Simulation summary

* HfFe2Al (space group Fm-3m): PBEsol+DMFT linear specific heat coefficient γ 24.860 mJ/(mol K²)
* MnFe (space group Cmmm): PBEsol+DMFT linear specific heat coefficient γ 14.762 mJ/(mol K²)
* CaIrIn6 (space group P4/mmm): r²SCAN convex hull distance ΔE_hull 53 meV atom⁻¹, cohesive energy 3.26 eV per atom, DOS(EF) 0.36 per eV per atom, bare Sommerfeld coefficient 6.88 mJ/(mol K²), mass density 7.61 g/cc, formation energy with SOC -0.313 eV per atom
* solid PdSb: r²SCAN volume change on formation from the elements -11.33 %, formation energy -84.16 kJ/mol, energy above competing phases -6.58 kJ/mol
* VMoCrMn (space group F-43m): r²SCAN convex hull distance ΔE_hull 148 meV atom⁻¹, cohesive energy 4.22 eV per atom, DOS(EF) 0.64 per eV per atom, bare Sommerfeld coefficient 6.08 mJ/(mol K²), mass density 8.02 g/cc
* Ba2LaYS4 (space group P2/m): r2SCAN+rVV10 convex hull distance ΔE_hull 29 meV atom⁻¹, cohesive energy 5.56 eV per atom, DOS(EF) 0.37 per eV per atom, bare Sommerfeld coefficient 7.04 mJ/(mol K²), mass density 4.85 g/cc
* ScCu2Ga3 (space group Immm): r²SCAN convex hull distance ΔE_hull 62 meV atom⁻¹, cohesive energy 3.73 eV per atom, DOS(EF) 0.32 per eV per atom, bare Sommerfeld coefficient 4.56 mJ/(mol K²), mass density 6.76 g/cc
* Pd3Pt3Zn2 (space group Pmmm): r²SCAN convex hull distance ΔE_hull 37 meV atom⁻¹, cohesive energy 4.38 eV per atom, DOS(EF) 1.03 per eV per atom, bare Sommerfeld coefficient 19.52 mJ/(mol K²), mass density 14.67 g/cc, formation energy with SOC -0.328 eV per atom
* MnPdIrO6 (space group P-31c): r2SCAN+U convex hull distance ΔE_hull 121 meV atom⁻¹, DOS(EF) 0.15 per eV per atom, bare Sommerfeld coefficient 3.24 mJ/(mol K²), mass density 7.65 g/cc, formation energy with SOC -1.049 eV per atom
* Sc2SI2 (space group R-3m): r2SCAN+rVV10 convex hull distance ΔE_hull 0.0 meV atom⁻¹, cohesive energy 4.58 eV per atom, DOS(EF) 0.29 per eV per atom, bare Sommerfeld coefficient 3.35 mJ/(mol K²), mass density 4.78 g/cc, formation energy with SOC -1.692 eV per atom
* monoclinic hafnium oxide (HfO2) (space group P21/c): r²SCAN equilibrium volume at 300 K 11.64 Å³ per atom, density ρ at T = 300 K 10.01 g/cc, bulk modulus K0 in the static approximation 198 GPa, K(T = 0 K) 200 GPa, K(T = 300 K) 201 GPa, isobaric heat capacity at 300 K 57.0 J/(mol K) [expt.: volume 11.53 Å³/atom (diffraction), density 10.108 g/cm³ (monoclinic, baddeleyite type, 298 K, X-ray density), bulk modulus 195 GPa (X-ray diffraction under pressure), heat capacity 60.3 J/(mol K) (298.15 K, evaluated compilation)]
* Hf2V2CN3 (space group Cmmm): PBEsol+DMFT linear specific heat coefficient γ 17.920 mJ/(mol K²)